Calculated properties

orthorhombic Mg3ZnO4 [Cmmm] (on the lattice of Mg3MnO4) was studied in DFT (PBEsol), where its G_VRH equals 95.78 GPa, its E_VRH equals 236.0 GPa, its ν_H equals 0.232, its longitudinal wave velocity of the polycrystalline aggregate equals 7.962 km/s, its polycrystalline shear wave velocity equals 4.702 km/s and its Debye temperature from elastic wave velocities equals 727.4 K. tetragonal La2Pt4Zn3Ge [P-4m2] was studied in r2SCAN meta-GGA, where its N_5d(E_F) of La in states/(eV·La atom) equals 0.80, its N_4f(E_F) of La in states/(eV·La atom) equals 0.087, its N_5d(E_F) of Pt in states/(eV·Pt atom) equals 0.27, its N_3d(E_F) of Zn in states/(eV·Zn atom) equals 0.010, its N_4s(E_F) of Ge in states/(eV·Ge atom) equals 0.012 and its N_4p(E_F) of Ge in states/(eV·Ge atom) equals 0.53. Within optB88-vdW, orthorhombic Sr2CuO3 [Immm] is found to have an average volume per atom of 14.8 Å^3/atom. In the lab, it shows a volume of 14.54 Å³/atom (diffraction). Within r2SCAN meta-GGA, tetragonal Y5CoLi4 [P4/mmm] is found to have a ΔE_f of 0.07 eV per atom. Within r2SCAN meta-GGA, trigonal NaLaCdF6 [P3] is found to have a calculated band-gap energy of 5.93 eV. monoclinic Cs3Ba2NpSe6 [C2/m] was studied in r2SCAN+rVV10, where its ΔE_f equals -1.77 eV per atom. Within r2SCAN meta-GGA, tetragonal La2AgAl [P4/mmm] is found to have a shear modulus of 24.5 GPa, an E of 63.4 GPa, a Poisson's ratio of 0.29, a D_calc of 6.20 g/cm3, a hydrostatic bulk modulus of 51.1 GPa and a universal anisotropy index A^U of 0.84. Within DFT (PBEsol), vanadium on the titanium site (site 2 of 2) in β-Bi2Ti4O11 (1 in 8) is found to have a substitution energy of 2.25 eV. orthorhombic Sr2CaAl2Ge2 [Immm] was studied in r2SCAN meta-GGA, where its ΔE_f equals -0.58 eV per atom. Within r2SCAN meta-GGA, the 193Ir Mössbauer parameters of orthorhombic TiIr [Cmcm] is found to have a ⟨δ⟩ relative to Ir metal of 1.52 mm/s. monoclinic Ta8W2Mo [C2/m] was studied in r2SCAN meta-GGA, where its elastic tensor component C11 equals 359 GPa, its elastic tensor component C12 equals 163 GPa, its elastic tensor component C13 equals 167 GPa, its elastic tensor component C22 equals 322 GPa, its elastic tensor component C23 equals 179 GPa and its elastic tensor component C33 equals 327 GPa. Within r2SCAN meta-GGA, tetragonal Zr2Pd2CuAgIn2 [P-4m2] is found to have a L* value of 70, an a* coordinate in CIELAB color space of 3, a CIE 1976 b* coordinate of 3 and a C* (CIELAB color) of 4. orthorhombic TbMnO3 was studied in r2SCAN meta-GGA (remark: 4f levels left out), where its calculated band-gap energy equals 0.94 eV. Experiment gives it a smallest direct gap of 1.7 eV (single crystal, 295 K, ellipsometry). orthorhombic In2Te(010) surface [Cmcm] (19.4 Å film) was studied in r2SCAN meta-GGA, where its calculated band-gap energy equals 0.00 eV. orthorhombic PbBiCu4FeS6 [Pmc2_1] was studied in r2SCAN meta-GGA, where its zz component of the Pb electric-field-gradient tensor in its principal axis system equals 5.35 ×10²¹ V/m², its EFG asymmetry parameter η at the Pb site equals 0.16, its zz component of the Bi electric-field-gradient tensor in its principal axis system equals -22.9 ×10²¹ V/m², its EFG asymmetry parameter η at the Bi site equals 0.14, its Bi NQCC (absolute value) equals 234 MHz and its highest zero-field quadrupole resonance frequency of the Bi nuclei equals 38.9 MHz. Within HSE06 hybrid DFT, rhombohedral PtSiS [R3] is found to have a calculated E_g (direct) of 2.39 eV.